Calculated properties

## Mg5AuZn2 [I4/mcm]
r²SCAN results
K0: 57 GPa

## monolayer BiOI on Ti(0001)
r2SCAN+rVV10 results
work per unit area to rigidly separate the interface: 1.086 J/m2
interfacial spacing: 2.464 Å
contact work function: 4.629 eV
E_vac(with sheet) − E_vac(without sheet): -0.457 eV

## BaIn2Se4 [I422]
r2SCAN+rVV10 results
elastic constant C11: 48.6 GPa
elastic constant C12: 16.5 GPa
elastic constant C13: 17.1 GPa
elastic constant C33: 82.6 GPa
elastic constant C44: 17.3 GPa
elastic constant C66: 14.5 GPa

## Zr4CoAg(110) surface [P4/mmm], 6.8 Å thick
HSE results
calculated energy gap: 0.0 eV

## SrWN3 [P1], calculated at 300 K
r²SCAN results
phonon frequency at 50% of cumulative κ_lat (grain size 100 nm): 82 cm^-1
phonon frequency at 90% of cumulative κ_lat (grain size 100 nm): 160 cm^-1

## VPt3 [Fmmm]
PET-OMat-S (machine-learned potential) results
mean atomic volume: 15 A^3/atom
observed: VPt3 (Pm-3m): volume 14.49 Å³/atom (diffraction)

## P2TeO7 [P-1]
r2SCAN+rVV10 results
energy above the convex hull: 10 meV/atom
cohesive energy (E_coh): 4.90 eV atom⁻¹
calculated density: 3.85 g/cc
energy of formation including the spin-orbit interaction: -1.935 eV atom⁻¹
observed: P2TeO7 (phase not stated): formation enthalpy -1925.9 kJ/mol (298 K)

## RbCaCdBr5 [C2/c]
HSE results
calculated direct gap Eg^dir: 4.59 eV
calculated Eg (with SOC): 4.47 eV
calculated SOC-corrected minimum direct gap: 4.47 eV

## YB6 [Pm-3m]
B3LYP results
mean atomic volume: 10 A^3/atom

## Li6TiSi [Pmmn]
r²SCAN results
mean atomic volume: 19 A^3/atom

## Hf4SnC3 [P63/mmc]
r²SCAN results
elastic constant C11: 375 GPa
elastic constant C12: 88.9 GPa
elastic constant C13: 97.2 GPa
elastic constant C33: 337 GPa
elastic constant C44: 126 GPa

## Rb2LiBiCl6 [Fm-3m]
GGA-PBEsol results
mean atomic volume: 28 A^3/atom

## NiTiWO6 [P-31c]
r2SCAN+U results
avg. spin mag. moment per Ni (own + induced): 2 μ_B

## CdIn2S4 [Fd-3m]
r²SCAN results
r2SCAN phonon thermal conductivity in the a direction at 300 K from Boltzmann transport theory: 5.84 W/mK
lattice thermal cond. κ_latt ∥ b (T = 300 K, r2SCAN, Boltzmann eq.): 5.84 W/mK
κL along c at 300 K (r2SCAN-BTE): 5.84 W/mK
phonon mean-free-path at a normalised accumulated thermal conductivity of 0.5 at 300 K (Peierls–Boltzmann equation, r²SCAN): 161.0 nm
average lattice thermal conductivity κL at 300 K without isotope scattering (Boltzmann transport equation, r2SCAN): 5.88 W/mK
4ph scattering rate Γ_4ph normalised by the total rate for heat-carrying modes at 300 K (BTE with r2SCAN force constants): 9.6 %

## CaNbPd6 [P4/mmm]
r²SCAN results
imaginary dielectric function ε2 (interband only) at 3 eV: 20
imaginary dielectric function ε2 (interband only) at 5 eV: 7.7

## Mg6TiO8 [Fm-3m]
r²SCAN results
B/G: 1.36
longitudinal sound velocity: 9.06 km/s
shear-wave speed cs: 5.53 km/s
Debye-averaged speed of sound: 6.10 km/s
Debye characteristic temperature: 844 K
amorphous limit of the lattice thermal conductivity: 2.4 W/mK

## K2NiF4-type Rb2MgF4 [I4/mmm], +2% uniaxial strain along [100]
DD-PBE0 results
remark: doubtful: the differences between the cells may be largely numerical noise or rounding
calculated energy gap: 11.9 eV

## ZrOS [P213], Er replacing Zr
r2SCAN with HSE06 band edges results
remark: further charges may be stable
number of unpaired spins in the 0 charge state (4f electrons not counted): 1
number of unpaired spins in the -1 charge state (4f electrons not counted): 0.00

## perovskite KCuF3 [I4/mcm]
r2SCAN+D4 results
formation energy: -2.4 eV atom⁻¹

## HfTi2CrC4 [C2/m]
GGA-PBEsol results
DOS within ~0.2 eV of EF: 0.434 states/eV per atom
degree of spin polarisation around EF: 39.36 %
shear modulus (VRH average): 175.6 GPa
Young's modulus E in the Hill approximation: 427.8 GPa
max. atomic spin moment ms: 1.093 μ_B
VRH Poisson's ratio: 0.218

## SrGaAsO [P63mc]
r²SCAN results
effective e33 along the optimum direction: 0.48 C/m2
maximum longitudinal piezoelectric strain constant: 5.5 pC/N
largest piezoelectric shear constant d: 12.7 pC/N
magnitude of the hydrostatic piezoelectric coefficient dh: 3.1 pC/N
max. longitudinal piezo voltage constant g: 48.6 mV m/N
highest electromechanical coupling constant K² (thickness mode): 1.8 %

## Ti4NiZn [P4/mmm]
r²SCAN results
titanium 3d density of states at the Fermi energy per eV per titanium atom: 0.68
nickel 3d density of states at the Fermi energy per eV per nickel atom: 0.46
zinc 3d density of states at the Fermi energy per eV per zinc atom: 0.012

## Cmcm Sr2Ta2O7(010) on F-43m TiCoSb(110)
r2SCAN+rVV10 results
work of separation per unit area: 1.11 J/m2
shortest nearest-neighbour distance across the interface: 1.99 Å
dipole-induced potential shift at the interface: -0.86 eV

## RbCO2N5 [Cc]
r²SCAN results
remark: signs depend on the cell's orientation
EO coefficient r11: -2.73 pm/V
EO coefficient r23: 2.63 pm/V
EO coefficient r31: 2.29 pm/V
EO coefficient r42: 1.86 pm/V
EO coefficient r21: 1.44 pm/V
EO coefficient r51: -1.10 pm/V

## La2Ni16Al [R3m]
r²SCAN results
elastic constant C11: 254 GPa
elastic constant C12: 113 GPa
elastic constant C13: 92.2 GPa
elastic constant C33: 281 GPa
elastic constant C44: 64.3 GPa
elastic constant C14: -3.9 GPa

## Y2MgRhO6 [R3]
r²SCAN results
mean Bader charge on yttrium atoms: 2.24 e
mean Bader charge on magnesium atoms: 1.75 e
mean Bader charge on rhodium atoms: 1.60 e
mean Bader charge on oxygen atoms: -1.30 e

## NaH2As3O9 [P-1]
r²SCAN results
energy above the convex hull: 0.0 meV/atom
cohesive energy (E_coh): 4.01 eV atom⁻¹
calculated density: 3.75 g/cc

## PdSnAs [P21/c]
r²SCAN results
average atomic basin volume of palladium from Bader analysis: 18.6 Å^3
average atomic basin volume of tin from Bader analysis: 21.4 Å^3
average atomic basin volume of arsenic from Bader analysis: 21.4 Å^3

## NiP2Se6 [C2]
r2SCAN and r2SCAN+rVV10 results
ωLO,max: 514 cm^-1

## GeSiSe3 [C2/m], Se antisite on the Si site
r2SCAN+rVV10 with HSE06 band edges results
remark: further charges may be stable
E(-/2-) - E_VBM: 0.71 eV
E_CBM - E(-/2-): 0.83 eV

## Sr3Ag2Sb3 [Cmcm]
r2SCAN+rVV10 results
g(EF): 0.28 per eV per atom

## Cd2HgZnTe4 [P3m1]
r²SCAN results
electron effective mass: 0.06 mₑ